Calculated properties

cubic La4Ge3 (space group I-43d), neutral native La interstitial, 28-atom cell, La-rich growth conditions by DFT-r2SCAN => E_f 2.12 eV
monoclinic Be2Ge2P3As (space group C2) by HSE12s => theoretical Eg (direct) 1.790 eV
monoclinic PbGeSi (space group C2/m) by DFT-PBEsol (remark: metallic, and in good metals electrons carry most of the heat; the lattice part leaves out scattering by electrons, so may be too high) => frequency of the lowest Γ-point optical mode (negative values denote imaginary frequencies) 32.62 1/cm, average κL at 300 K 8.493 W m⁻¹ K⁻¹, orientation-averaged phonon thermal conductivity at 300 K for isotopically pure material 8.623 W m⁻¹ K⁻¹
orthorhombic CoReB2 (space group Amm2) by optB88-vdW+SOC => theoretical band-gap energy 0.00 eV
monoclinic LiRb2BS3 (space group C2) by r²SCAN+rVV10 shifted to the HSE06 gap => E_onset (direct absorption, α = 1/μm) 4.24 eV, theoretical energy difference ΔE (absorption onset minus band gap) 0.16 eV, E_onset (direct absorption, α = 10/μm) 4.75 eV, α_dir(589 nm) 0.00 per μm, theoretical maximum power conversion efficiency of a 0.5 μm thick solar cell from direct absorption 0.0 %
tetragonal Zn2GeSiN4 (space group I-42m) by DFT-r2SCAN => density of states effective mass for electrons 0.27 m₀, conduction band effective density of states Nc at 300 K 3.5e+18 cm⁻³, energy distance from the lowest conduction band to the next 1.64 eV, hole effective mass mh* 1.5 m₀, density-of-states mass md* for holes 3.9 m₀, Nv at 300 K 1.9e+20 cm⁻³
cubic carbon diselenide (CSe2) (space group Pa-3), under 1 GPa by GW (G0W0@PBE) => theoretical band-gap energy 3.84 eV
monoclinic MnBaSe2 (space group P21/c), evaluated at temperature T = 300 K by r²SCAN+rVV10 => upper cut-off frequency enclosing 50% of the integrated spectral thermal conductivity κ(ω) for 100 nm grains 38 1/cm, upper cut-off frequency enclosing 90% of the integrated spectral thermal conductivity κ(ω) for 100 nm grains 108 1/cm
Sc4N2S3 (space group C2/m), at 300 K by DFT-r2SCAN => phonon frequency below which 50% of the heat is carried 88 1/cm, phonon frequency below which 90% of the heat is carried 223 1/cm
monoclinic zinc orthotellurate (Zn3TeO6) (space group C2/c) by DFT-r2SCAN => cell volume per atom 11.3 Å^3/atom [lab value: volume = 11.32 Å³/atom (293 K, diffraction)]
K3NaVBr6 (space group R-3m) by r²SCAN+U+rVV10 => me* (∥ ab) 0.44 m₀, electron m* (∥ c) 0.46 m₀
orthorhombic TaTi2B4 (space group Immm) by DFT-r2SCAN => stiffness matrix element C44 234 GPa, stiffness matrix element C55 233 GPa, stiffness matrix element C66 275 GPa
rhombohedral Pt3Sr (space group R-3m) by DFT-r2SCAN => cell volume per atom 19.3 Å^3/atom
germanium-antimony-tellurium glass (10 at.% Ge, 37 at.% Sb and 53 at.% Te) by r²SCAN+rVV10 (remark: a learned potential made the glass) => density (d) 5.812 g/cm3, Young's modulus 23.319 GPa, ⟨CN⟩ 2.757, bond length averaged over all bonds 2.855 Å, formation energy 0.025 eV per atom
scheelite-type LuVO4 (space group I41/a), -1.2% biaxial strain in the (110) plane by DFT-PBEsol => cell volume per atom 11.1 Å^3/atom [lab value: unstrained LuVO4 (I41/amd): volume = 12.80 Å³/atom (298 K, diffraction)]
PdPt3 (space group Pm-3m) by DFT-r2SCAN (remark: metallic, and in good metals electrons carry most of the heat) => Pugh's ratio B/G 3.98, compressional wave velocity 4.12 km/s, shear wave velocity 1.79 km/s, mean sound speed 2.02 km/s, θD 243 K, κL,min 0.70 W m⁻¹ K⁻¹